Simulation summary

Formula  Space group  Case  Method  Remark  Result  experiment
rocksalt lanthanum monophosphide  -  at 8 GPa  DFT (PBEsol)  -  N(E) within ~0.2 eV of EF 0.151 states/eV per atom; avg. Fermi velocity vF 3.799 10⁵ m/s; Hill-averaged shear modulus GH 50.76 GPa; isotropic Young's modulus in the Voigt–Reuss–Hill (VRH) scheme 131.6 GPa; elastic stiffness constant C11 253.2 GPa; elastic stiffness constant C12 34.64 GPa  -
CsYMnS3  Cmcm  -  r²SCAN+rVV10  -  largest local moment 4.00 μB; spontaneous magnetization 0.00 T; ferromagnetic stabilization energy relative to the lowest competing magnetic order -84 meV per magnetic atom  -
TiNb2Mo  F-43m, #216  -  DFT (PBEsol)  -  logarithmic average phonon frequency ω_log 15.0 meV; defect-free London length λL 39 nm; clean-limit coherence length 17 nm; spread of SC gap Δ(k) over the FS 16 %; λep⟨(ħω)²⟩ 407 meV²  -
RaPd2  Fd-3m  -  r2SCAN meta-GGA  -  formation energy from the elements -0.51 eV/atom  -
rock-salt TaC  Fm-3m  -  revTPSS  -  N(E) within ~0.2 eV of EF 0.307 states/eV per atom; avg. Fermi velocity vF 9.856 10⁵ m/s  -
zincblende zinc monoselenide  -  -  DFT (PBE)  -  computed band gap 1.15 eV  band gap 2.67 eV (cubic, 300 K)
Ni2B (dinickel boride)  I4/mcm, #140  -  r2SCAN meta-GGA  -  formation energy from the elements -0.29 eV/atom  formation enthalpy -63.8 kJ/mol (tetragonal, 298 K)
gamma′-gallium monoselenide  R-3m, #166  gap: HSE06, wavelength: 589, thickness: 500  r²SCAN with independent particles and HSE06's gap, where absorption reaches 1 per μm  -  photon energy at which the absorption coefficient reaches 1 μm⁻¹ 1.60 eV  -
Zr11Ga5  Amm2  -  r2SCAN meta-GGA  -  volume 20.7 Å^3/atom  -
MgHgZnTe3  P3m1, #156  -  DFT-LDA  -  electron band mass 0.05 m0  -
SrCaCu2O4  P4/mmm, #123  -  r2SCAN meta-GGA  -  mass per unit volume 5.35 g/cc; decomposition energy (negative if stable) 8 meV/atom; atomization energy per atom 4.85 eV/atom  -
Ru2Pt2GeSi3  Pm  -  r2SCAN meta-GGA  doubtful: it includes the strain energy of another functional's geometry  formation energy from the elements -0.63 eV/atom  -
Rb3KNa2P2  P-3m1, #164  -  r2SCAN meta-GGA  -  r2SCAN high-frequency relative permittivity 5.80  -
Sn2PbSeTe2  P3m1, #156  -  RPBE  doubtful: it includes the strain energy of another functional's geometry  formation energy from the elements -0.31 eV/atom  -
Si2CO6  C222, #21  -  DFT (PBEsol)  -  volume 11.6 Å^3/atom  -
calcite CaCO3  R-3c  at 5 GPa  r²SCAN+rVV10  -  volume 11.5 Å^3/atom  CaCO3 (R-3c) at ambient pressure: volume 12.29 Å³/atom (298 K, diffraction)
LiSn3  Pm-3m, #221  -  r²SCAN with the coupling to phonons  -  electronic specific heat coefficient γ calculated with r2SCAN 10.78 mJ/(mol K²)  -
K2Li3Mn3O8  C2, #5  -  r²SCAN+U  -  mass per unit volume 2.78 g/cc  -
La2BiAs  R-3m, #166  compare: mixture  RPBE against the same mixture  -  RPBE energy relative to the mixture of competing phases 22 meV/atom  -
zinc-blende BeS  F-43m  at 6 GPa  r²SCAN+D3(BJ)  -  electron band mass 0.35 m0  -
RbK2Mn2F7  I4/mmm, #139  -  PBEsol+DMFT at 600 K, paramagnetic  -  maximum instantaneous local moment along a single axis (DMFT) 4.92 μB; largest long-lived local moment along one axis in paramagnetic DMFT 4.9 μB; Eg (DMFT, paramagnetic) 6.0 eV  -
TiNbC  P3m1  -  r2SCAN meta-GGA  -  formation energy from the elements -0.67 eV/atom  -
LiBiGe2O6  P4/mmm, #123  at 3 GPa  DFT (PBE)  -  lowest zone-center optical phonon frequency (negative if imaginary) -225.0 1/cm  -
KBiS2  Fd-3m  -  DFT (PBE)  -  formation energy from the elements -0.79 eV/atom  -
Li2BeTiO4  C2221  -  r2SCAN meta-GGA  -  mass per unit volume 2.79 g/cc; atomization energy per atom 5.71 eV/atom  -
Na2TiSe3  C2/m, #12  -  r²SCAN, on the structure from r²SCAN+rVV10  -  high-frequency dielectric constant calculated with r2SCAN 9.16  -
ZrTe5  Cmcm  sheet, 2 layers  r²SCAN+D3(BJ)  doubtful  cleavage energy Ecl 0.29 J/m^2  -
CaCN2 (calcium carbodiimide)  R-3m, #166  +3% uniaxial strain along [0001]  DFT (PBEsol)  -  energy relative to the unstrained structure 6.826 meV/atom; σ (uniaxial, tension positive) 5.303 GPa  -
LiNbO2  P63/mmc  -  GW (G0W0 from PBEsol)  -  computed band gap 2.47 eV  -
Sr2MnWO6  R-3, #148  -  r²SCAN+U  -  largest local moment 0.91 μB; spontaneous magnetization 0.09 T  Sr2MnWO6 (P21/c): ordered moment 4.54 μB (for Mn, 2.4 K, neutron powder diffraction)
Cu  Fm-3m  -  EAM (force field)  -  volume 12.0 Å^3/atom  volume 11.81 Å³/atom (diffraction)
CdHgTe2  P3m1  -  PET-OMAD-S (machine-learned potential)  -  formation energy from the elements -0.25 eV/atom  -